Task: estimate the DFT-r2SCAN result for B2 cobalt aluminide.
Answer: resistivity ρ at 300 K 3 uOhm cm
When it is measured, the resistivity is 14 μΩ cm (295 K).

Task: estimate the DFT-PBEsol result for potassium metal (Im-3m) (at 1 gigapascals).
Answer: resistivity ρ at 300 K 2 uOhm cm
In the lab, K (Im-3m) at ambient pressure shows a resistivity of 7 μΩ cm (273 K).

Task: estimate the DFT-r2SCAN result for rock-salt zirconium mononitride (under biaxial strain of +3.6% in the (001) plane, other dimensions fixed).
Answer: resistivity ρ at 300 K 22 uOhm cm
Measurements on unstrained ZrN (fcc, Fm-3m) find a resistivity of 21 μΩ cm.

Q: What does DFT-PBEsol give for palladium (at 2 gigapascals)?
A: The resistivity ρ at 300 K is 8 uOhm cm.
When Pd (fcc, Fm-3m) at ambient pressure is measured, the resistivity is 10.8 μΩ cm (273 K).

Q: What does DFT-PBEsol give for WMoCSi (P3m1)?
A: The resistivity ρ at 300 K is 20 uOhm cm.

Task: estimate the DFT-r2SCAN result for LiAl3 (P4/mmm).
Answer: resistivity ρ at 300 K 7 uOhm cm

Q: What does DFT-PBEsol give for NbAl (I41/amd)?
A: The resistivity ρ at 300 K is 24 uOhm cm.

Q: What does DFT-PBEsol give for rock-salt lutetium monosulfide (biaxially strained by +0.75% in the (001) plane)?
A: The resistivity ρ at 300 K is 22 uOhm cm.